First-principles data

ordered CuIn$_{0.5}$Ga$_{0.5}$Se$_2$ in I$\bar{4}$, no. 82
functional: DFT (r2SCAN)
mean linear thermal expansion (100 K): 5.4 ppm/K
mean linear thermal expansion (200 K): 8.6 ppm/K
mean linear thermal expansion (300 K): 9.4 ppm/K
mean linear thermal expansion (400 K): 9.7 ppm/K
mean linear thermal expansion (500 K): 9.8 ppm/K
mean linear thermal expansion (700 K): 10.0 ppm/K

9R-barium manganite
functional: r2SCAN+U
mean linear thermal expansion (1000 K): 12.8 ppm/K
mean linear thermal expansion (1300 K): 12.9 ppm/K

PdBa in Cmcm, no. 63
functional: DFT (r2SCAN)
mean linear thermal expansion (100 K): 15.5 ppm/K
mean linear thermal expansion (200 K): 16.8 ppm/K
mean linear thermal expansion (300 K): 17.0 ppm/K
mean linear thermal expansion (400 K): 17.1 ppm/K
mean linear thermal expansion (500 K): 17.2 ppm/K

Cu3Au-type Pt$_3$V
functional: DFT (r2SCAN)
mean linear thermal expansion (1000 K): 9.2 ppm/K
mean linear thermal expansion (1300 K): 9.2 ppm/K

CuTi$_5$Sb$_2$ in I4/mcm, no. 140
functional: DFT (r2SCAN)
mean linear thermal expansion (1000 K): 12.5 ppm/K
mean linear thermal expansion (1300 K): 12.6 ppm/K

Ti3VC4 in Cmmm
functional: DFT (r2SCAN)
mean linear thermal expansion (1000 K): 9.1 ppm/K
mean linear thermal expansion (1300 K): 9.2 ppm/K

Cu$_3$AsSe$_4$ in I$\bar{4}$2m, no. 121
functional: DFT (r2SCAN)
mean linear thermal expansion (100 K): 6.7 ppm/K
mean linear thermal expansion (200 K): 10.5 ppm/K
mean linear thermal expansion (300 K): 11.5 ppm/K
mean linear thermal expansion (400 K): 11.9 ppm/K
mean linear thermal expansion (500 K): 12.2 ppm/K
mean linear thermal expansion (700 K): 12.6 ppm/K

lanthanum vanadate in P2$_1$/c, no. 14
functional: DFT (r2SCAN)
mean linear thermal expansion (100 K): 4.7 ppm/K
mean linear thermal expansion (200 K): 7.2 ppm/K
mean linear thermal expansion (300 K): 8.2 ppm/K
mean linear thermal expansion (400 K): 8.7 ppm/K
mean linear thermal expansion (500 K): 9.0 ppm/K
mean linear thermal expansion (700 K): 9.3 ppm/K
measured: linear thermal expansion coefficient 9.74 10⁻⁶/K (303 to 1173 K, high-temperature powder XRD)

MgZn7O8 in P3m1
functional: DFT (r2SCAN)
mean linear thermal expansion (1300 K): 6.3 ppm/K